r²SCAN gives Nb2PdPt6 (C2/m) a convex hull distance ΔE_hull of 68 meV per atom, an atomisation energy per atom of 6.25 eV per atom, a density of states at the Fermi level of 0.51 per eV per atom, a γ_band of 10.89 mJ/(mol K²), a mass density of 17.28 g/cm³ and a ΔEf with SOC of -0.564 eV per atom.

r²SCAN gives Ca2Rh3AuSn4 (P-4m2) a convex hull distance ΔE_hull of 90 meV per atom, an atomisation energy per atom of 4.28 eV per atom, a density of states at the Fermi level of 0.58 per eV per atom, a γ_band of 13.6 mJ/(mol K²), a mass density of 8.00 g/cm³ and a ΔEf with SOC of -0.581 eV per atom.

r²SCAN predicts that Ca5LaMg6 (Immm) has a convex hull distance ΔE_hull of 18 meV per atom, an atomisation energy per atom of 2.14 eV per atom, a density of states at the Fermi level of 0.84 per eV per atom, a γ_band of 23.8 mJ/(mol K²) and a mass density of 2.13 g/cm³.

PET-OMAD-S (machine-learned potential) gives SrCdO2 (R-3m) a lowest optical phonon frequency at Γ (imaginary shown as negative) of 102.9 cm⁻¹, a directionally averaged linear coefficient of thermal expansion (CTE) at 300 K of 13.59 ppm/°C, a basal-plane linear expansion coefficient α⊥ at 300 K of 3.745 ppm/°C, a linear thermal expansion coefficient parallel to the c axis at 300 K of 33.28 ppm/°C, an average Grüneisen parameter at 300 K of 1.737 and a Cp at 300 K of 90.92 J/(mol K).

r²SCAN gives BaSrSn4 (P2/m) a convex hull distance ΔE_hull of 6 meV per atom, an atomisation energy per atom of 3.46 eV per atom, a density of states at the Fermi level of 0.06 per eV per atom, a γ_band of 0.84 mJ/(mol K²), a mass density of 5.61 g/cm³ and a ΔEf with SOC of -0.646 eV per atom.

r²SCAN predicts that Ba2MgGa (Cmcm) has a convex hull distance ΔE_hull of 0.0 meV per atom, an atomisation energy per atom of 2.46 eV per atom, a density of states at the Fermi level of 0.61 per eV per atom, a γ_band of 5.80 mJ/(mol K²) and a mass density of 4.35 g/cm³.

r²SCAN predicts that Y6Rh2Bi (Immm) has a convex hull distance ΔE_hull of 66 meV per atom, an atomisation energy per atom of 4.86 eV per atom, a density of states at the Fermi level of 0.72 per eV per atom, a γ_band of 15.21 mJ/(mol K²), a mass density of 6.49 g/cm³ and a ΔEf with SOC of -0.641 eV per atom.

r²SCAN gives LiYW2O8 (P2/c) a heat capacity Cv at 50 K of 37 J/(mol K), a heat capacity Cv at 100 K of 94 J/(mol K), a heat capacity Cv at 200 K of 176 J/(mol K), a heat capacity Cv at 298 K of 221 J/(mol K), a heat capacity Cv at 600 K of 272 J/(mol K) and a heat capacity Cv at 1000 K of 289 J/(mol K).

LDA gives rock-salt SrSe (Fm-3m) a directionally averaged linear coefficient of thermal expansion (CTE) at 300 K of 13.32 ppm/°C, an average Grüneisen parameter at 300 K of 1.437, a Cp at 300 K of 49.22 J/(mol K) and a S at 298.15 K of 79.36 J/(mol K).

r2SCAN+rVV10 predicts that amorphous SiBOxNy (Si:B = 55:45, O:N = 45:55) (remark: a learned potential made the glass) has a phonon entropy Sph (T = 300 K) of 1.27 k_B per atom and a phonon zero-point energy of 121 meV per atom.

r²SCAN predicts that CoCr2Se4 (C2/m) has a S_vib(50 K) of 19.6 J/(mol K), a S_vib(100 K) of 72.1 J/(mol K), a S_vib(200 K) of 164.5 J/(mol K), a S_vib(298 K) of 228.2 J/(mol K), a S_vib(600 K) of 345.8 J/(mol K) and a S_vib(1000 K) of 434.0 J/(mol K).

PBEsol+DMFT predicts that the (11-20) surface of TaMo6 (R-3) (5.9 Å film) has an electronic specific heat coefficient Cel/T of 26.523 mJ/(mol K²).

PBEsol+DMFT gives Ba2CoIr3As4 (C222) an electronic specific heat coefficient Cel/T of 26.34 mJ/(mol K²).

r2SCAN with the coupling to phonons gives Rh (spin-orbit: if heavy) a r2SCAN electronic specific heat coefficient γ, including any spin-orbit correction of 4.07 mJ/(mol K²). In the lab, Rh (Fm-3m) shows a Sommerfeld coefficient of 4.9 mJ/(mol K²) (fcc).

first-order quasi-harmonic phonons in HSE06 (with r2SCAN's k-mesh correction) gives kyanite (Al2SiO5) (P-1) an orientationally averaged CLTE at T = 300 K calculated with HSE06 of 5.5 ppm/°C, a mean linear thermal expansion coefficient from 300 to 1000 K calculated with HSE06 of 7.4 ppm/°C, a HSE06-calculated mean Grüneisen constant at 300 K of 1.10, a rate of pressure rise with temperature at constant volume (HSE06, 300 K) of 3.03 MPa/K, a B_Reuss at 300 K from HSE06 of 182.3 GPa and a heat capacity at constant pressure at 300 K by HSE06 of 123.2 J/(mol K). Measurements on it find a linear thermal expansion coefficient of 7.83 10⁻⁶/K (293 to 673 K, mean coefficient from Skinner's), a bulk modulus of 183 GPa (kyanite, powder, 298 K, isothermal, pressure derivative fixed at 4, X-ray compression) and a heat capacity of 28 cal/(mol K) (kyanite, 298 K). Measurements on Al2SiO5 (andalusite, Pnnm) find a Grüneisen parameter of 1.283 (298 K).

PBEsol+DMFT gives Nb2MnIn (P4/mmm) an electronic specific heat coefficient Cel/T of 8.904 mJ/(mol K²).